Calculated properties

MoFe$_{2}$Pt in I$\bar{4}$m2 by r2SCAN meta-GGA -> permittivity at 633 nm (ε1) 10, permittivity at 633 nm (ε2) 32
Sc2As in P4/nmm by DFT (PBEsol) -> resistivity times mean free path, ρλ (in the basal plane) 11.77 10⁻¹⁶ Ω m², resistivity times mean free path, ρλ (along c) 81.68 10⁻¹⁶ Ω m², Poisson's ratio (Hill average) 0.227, longitudinal speed of sound in a polycrystal 6.037 km/s, transverse speed of sound in a polycrystal 3.589 km/s, elastic Debye temperature 441.8 K
LaRh$_{3}$Bi in Imma by r2SCAN meta-GGA -> states at the Fermi level per eV per atom of its element (La 5d) 0.17, states at the Fermi level per eV per atom of its element (La 4f) 0.029, states at the Fermi level per eV per atom of its element (Rh 4d) 0.54, states at the Fermi level per eV per atom of its element (Bi 6s) 0.025, states at the Fermi level per eV per atom of its element (Bi 6p) 0.19
La$_{2}$Cu$_{2}$GeSi in P$\bar{6}$m2 by r2SCAN meta-GGA -> unscreened plasma energy of free electrons 2.10 eV, least unscreened plasma energy over polarisations 1.12 eV, lowest plasmon 13.51 eV, sunlight absorbed by an opaque piece 52 %, daylight through a 10 nm film 36 %, width of hyperbolic range 0.00 eV
Zr$_{2}$Pt$_{2}$AlSb in I$\bar{4}$2d, mobile electrons by r2SCAN+SOC (remark: The undoped crystal's own electrons and holes change the coefficient by 10 μV/K or more up to 10¹⁸ per cm³ at 900 K, and the second set's often at heavier doping and lower temperature too. Those values hang on the gap, and on giving electrons and holes the same relaxation time. HSE06 gives these bands a gap of 1.33 eV) -> Seebeck coefficient at 300 K (doping 1e+18 per cm³) -580 μV/K, Seebeck coefficient at 300 K (doping 1e+19 per cm³) -384 μV/K, Seebeck coefficient at 300 K (doping 1e+20 per cm³) -209 μV/K, Seebeck coefficient at 300 K (doping 1e+21 per cm³) -63 μV/K
RbCuZrS3 in Cmcm by HSE06 hybrid DFT -> theoretical band gap 1.50 eV [lab value: band gap 1.44 eV (diffuse reflectance)]
gittinsite (CaZrSi$_{2}$O$_{7}$) by r2SCAN meta-GGA -> elastic constant (C11) 273 GPa, elastic constant (C12) 89.9 GPa, elastic constant (C13) 108 GPa, elastic constant (C22) 208 GPa, elastic constant (C23) 125 GPa, elastic constant (C33) 225 GPa
CsCl-type LaAg in Pm$\bar{3}$m by revTPSS -> lattice constant a 3.772 Å [lab value: a = 3.79 Å (CsCl type)]
Zn$_{2}$PdPt$_{3}$Si$_{4}$ in C2 by DFT (PBEsol) -> density of states within about 0.4 eV of the Fermi level 0.287 states/eV per atom, shear modulus (Hill average) 58.18 GPa, Young's modulus (Hill average) 154.9 GPa, highest zone-centre vibration of the computed cell 434.0 cm⁻¹, energy of mixing from ZnPt2Si2 and ZnPd2Si2 in the C2/m structure -3.569 meV/atom, Poisson's ratio (Hill average) 0.331
InGaS2 in Pmn21, -2.4% uniaxial strain along [010], other dimensions held by TM -> theoretical band gap 2.10 eV
BaAgF$_{6}$ in P$\bar{1}$ by r2SCAN meta-GGA -> gap slope with pressure -10.3 meV/GPa, theoretical gap slope with log volume 0.42 eV, theoretical least direct gap slope with log volume 0.42 eV, log moment slope with log volume -0.08, hydrostatic bulk modulus 41.0 GPa
MoSbF$_{6}$ in P3 by r2SCAN meta-GGA (remark: not the ground state; doubtful: it includes the strain energy of another functional's geometry) -> formation energy -2.47 eV per atom